Sr3Lu4O9 (R32) was studied in r2SCAN+rVV10, where its energy of formation equals -3.54 eV/atom.
La$_{2}$GeCl$_{2}$ (#166) was studied in r2SCAN+D3(BJ), where its density equals 4.578 g/cm³, its mean distance to the nearest neighbour equals 2.974 Å, its lattice constant a equals 4.360 Å, its lattice constant c equals 27.85 Å and its mean distance from the La site to its 6 nearest neighbours equals 3.001 Å.
Within r2SCAN, Co$_{8}$Sn (#139) is found to have a shear modulus of 84.3 GPa, a Young's modulus of 219 GPa, a Poisson ratio of 0.30, a density of 9.19 g/cm³, a hydrostatic bulk modulus of 181 GPa and a universal anisotropy index of 1.0.
Experiment gives C (R-3m) a volume of 8.74 Å³/atom (diffraction). rhombohedral graphite (C) (R-3m) was studied in SCAN+rVV10, where its volume equals 8.7 Å³/atom.
Within r2SCAN+rVV10, CrMnSb2O8 (Cmmm) (remark: not the ground state) is found to have a net moment of 0.58 μB/atom.
VNi (P4/mmm) (u: 7.8, double counting: fixed, bands: pbesol, kelvin: 600) was studied in PBEsol+DMFT at 600 K with U = 7.8 eV and a fixed double counting, where its magnetic ions' share of the states at the poorer edge of the gap by DMFT, taken as 0 if there is no gap or a wide band sets it equals 0.00 %.
Within r2SCAN+rVV10, C$_{15}$H$_{15}$NO$_{5}$ (#2) is found to have a field gradient Vzz (N) of 3.79 ×10²¹ V/m², a field gradient's asymmetry (N) of 0.65, a quadrupole coupling size (N) of 1.87 MHz and a highest NQR line (N) of 1.71 MHz.
MnPdAu$_{2}$ (#123) was studied in r2SCAN, where its field gradient Vzz (Mn) equals 0.06 ×10²¹ V/m², its field gradient's asymmetry (Mn) equals 0.00, its quadrupole coupling size (Mn) equals 0.479 MHz, its highest NQR line (Mn) equals 0.144 MHz, its field gradient Vzz (Pd) equals 6.32 ×10²¹ V/m² and its field gradient's asymmetry (Pd) equals 0.00.
Within Boltzmann equation in r2SCAN+U, LiNi3AlO5 (C2/m) (remark: without scattering by spins) is found to have a ratio of the lattice thermal conductivity in r2SCAN+U at 300 K in the best direction to that in the worst of 1.48, a lattice thermal conductivity in r2SCAN+U at 300 K in the worst direction of 8.96 W/(m K) and a mean lattice thermal conductivity at 300 K by the Boltzmann equation in r2SCAN+U of 11.14 W/(m K).
Within r2SCAN, the (331) surface of LiPtAl2 (Fm-3m) is found to have a work function of 3.71 eV.
CaCrO(PO$_{4}$) (#15) was studied in r2SCAN+U, where its energy above hull equals 65 meV/atom and its density equals 3.76 g/cm³.
Within r2SCAN, HfTiC$_{2}$ (#166) is found to have a field gradient Vzz (Hf) of 2.19 ×10²¹ V/m², a field gradient's asymmetry (Hf) of 0.00, a quadrupole coupling size (Hf) of 178 MHz, a highest NQR line (Hf) of 38.2 MHz, a field gradient Vzz (Ti) of -0.39 ×10²¹ V/m² and a field gradient's asymmetry (Ti) of 0.00.
The (100) surface of CrGeSbO6 (P42nm) (ending in 3 O over CrGeSb) was studied in r2SCAN+U, where its outer atoms move out from slab middle (O) equals 0.09 Å.
Within r2SCAN, EuY$_{3}$ (#44) is found to have a net moment of 0.00 μB/atom.
Ba$_{2}$CaO$_{3}$ (#164) was studied in r2SCAN, where its energy of formation equals -2.82 eV/atom.
Na6SnO5 (I4mm) was studied in r2SCAN, where its hole mass (in the ab plane) equals 3.3 m_e and its hole mass (along c) equals 9.6 m_e.